DFT results

Co4Sc4Ge7 in I4/mmm, #139 by r2SCAN meta-GGA -> magnetic moment 0.00 μ_B/atom
amorphous W55Mo45 by r2SCAN meta-GGA (remark: a learned potential made the glass; some cells are partly ordered; not converged) -> thermopower at 300 K 2.0 μV/K
Sn4RuMg in I4/mcm, #140, holes in the valence band by HSE06 with spin–orbit coupling -> maximum power factor per unit relaxation time (PF/τ) at 300 K 2.1 ×10¹⁰ W/(m K² s), maximum power factor per unit relaxation time (PF/τ) at 600 K 1.9 ×10¹⁰ W/(m K² s), maximum power factor per unit relaxation time (PF/τ) at 900 K 2.4 ×10¹⁰ W/(m K² s)
garnet Al5Y3O12 in Ia-3d, #230, interstitial P diffusion, charge state +5 by r2SCAN meta-GGA -> migration barrier for 3D diffusion 3.17 eV
amorphous ZrO2, interstitial Pt by HSE06 hybrid DFT (remark: this method missed its lab check; a learned potential made the glass; often inside a band) -> standard deviation of the site distribution of vertical levels for the +3 to +4 transition, referenced to the valence band top 0.19 eV, standard deviation of the site distribution of vertical levels for the +2 to +3 transition, referenced to the valence band top 0.22 eV
PtIrLa in Imma, #74 by r2SCAN meta-GGA -> formation enthalpy -0.94 eV per atom
VCrIr2 in P4/mmm by r2SCAN meta-GGA -> worst-axis ρ0λ 13.5 ×10⁻¹⁶ Ω m²
Ga3ZnLa4 in I4/mmm, #139, neutral vacancy on the La sublattice, La-rich growth conditions by r2SCAN meta-GGA -> formation enthalpy 2.29 eV
Mg3Ga4Al2 in C2/m by r2SCAN meta-GGA -> Ga 4s projected DOS at the Fermi level (states/eV per Ga atom) 0.062, Ga 4p projected DOS at the Fermi level (states/eV per Ga atom) 0.34, Al 3p projected DOS at the Fermi level (states/eV per Al atom) 0.15
Zn2TeSe in I-42d, #122, native Se interstitial, at the chemical potential limit most favorable to the defect by r2SCAN+rVV10 with HSE06 band edges (remark: further charges may be stable) -> defect formation energy at the valence band maximum (q = +2) 2.11 eV, defect formation energy at the valence band maximum (q = +1) 2.28 eV, defect formation energy at the valence band maximum (q = 0) 2.45 eV, defect formation energy at the valence band maximum (q = -2) 7.20 eV
hcp Mg by revPBE -> volume per atom 23.6 Å³/atom; vs observed: volume = 23.24 Å³/atom (diffraction)
Ru2TiSc in P4/mmm, #123 by r2SCAN meta-GGA -> Sc 3d projected DOS at the Fermi level (states/eV per Sc atom) 0.30, Ti 3d projected DOS at the Fermi level (states/eV per Ti atom) 0.39, Ru 4d projected DOS at the Fermi level (states/eV per Ru atom) 0.27
Pd2NiTi3 in Cmmm, #65 by r2SCAN meta-GGA -> worst-axis ρ0λ 10.0 ×10⁻¹⁶ Ω m²
Cs2TeI in Cmcm, #63 by r2SCAN+rVV10 -> Fermi-level density of states g(EF) in the presence of SOC 0.08 per eV per atom
Ac3CeK4O8 in R-3m, #166 by r2SCAN+U -> formation energy relative to the convex hull 7 meV/atom, ρ 5.85 g/cm^3
Ni(OH)2 in P-3m1 by r2SCAN+U+rVV10 -> shear modulus μ 46.3 GPa, Young's modulus (Y) 115 GPa, Poisson's coefficient ν 0.24, ρ 4.07 g/cm^3, bulk modulus (K) 64.2 GPa, elastic anisotropy (universal index) 0.74; vs observed: density = 3.948 g/cm³ (β), bulk modulus = 88 GPa
PtRu3Zr2Si2Ge in Amm2, #38 by r2SCAN meta-GGA -> ρ 9.690 g/cm^3, average nearest-neighbor distance ⟨dNN⟩ 2.514 Å, a-axis lattice constant 3.905 Å, lattice constant b 10.68 Å, c-axis length 6.649 Å, Pt-site bond length averaged over the 7 nearest neighbours 2.692 Å
HfWMn2 in P4/mmm by r2SCAN meta-GGA -> formation enthalpy 0.05 eV per atom
Li2BaSi in Pmmn by r2SCAN with spin–orbit coupling (remark: The undoped crystal's own electrons and holes change the coefficient by 10 μV/K or more up to 10²⁰ per cm³ at 300 K, up to 10²⁰ at 600 K and up to 10²⁰ at 900 K, and the second set's often at heavier doping and lower temperature too. Those values hang on the overlap, and on giving electrons and holes the same relaxation time. r2SCAN can close a real gap. HSE06 gives these bands no gap) -> σa/τ (undoped, 300 K) 19 ×10¹⁸ per Ω m s, σa/τ (undoped, 600 K) 23 ×10¹⁸ per Ω m s, σa/τ (undoped, 900 K) 27 ×10¹⁸ per Ω m s, intrinsic σ/τ along b at 300 K 8.0 ×10¹⁸ per Ω m s, intrinsic σ/τ along b at 600 K 9.5 ×10¹⁸ per Ω m s, intrinsic σ/τ along b at 900 K 12 ×10¹⁸ per Ω m s
NbS3-I in P-1, holes by HSE06 with spin–orbit coupling -> thermoelectric power at 600 K and a carrier density of 1e+18 cm⁻³ 743 μV/K, thermoelectric power at 600 K and a carrier density of 1e+19 cm⁻³ 545 μV/K, thermoelectric power at 600 K and a carrier density of 1e+20 cm⁻³ 347 μV/K, thermoelectric power at 600 K and a carrier density of 1e+21 cm⁻³ 152 μV/K
TiN(001)/wurtzite-structured BeO(10−10) stack by r2SCAN+rVV10 -> metal–substrate distance 2.15 Å
PtLaSbO6 in P312, #149 by DFT-LDA -> lowest zone-center optical phonon frequency (negative if imaginary) 120.8 cm^-1, relative permittivity εr (electronic contribution, averaged over directions) 4.951, direction-averaged n(0) 2.225, birefringence (ne − no) -0.224
Bi2Se2S in Immm, #71 by r2SCAN+rVV10 -> K0 35 GPa
SnIrS4 in C2/m, #12, 2D sheet, 2 ML by r2SCAN+D3(BJ) -> cleavage energy 0.40 J m-2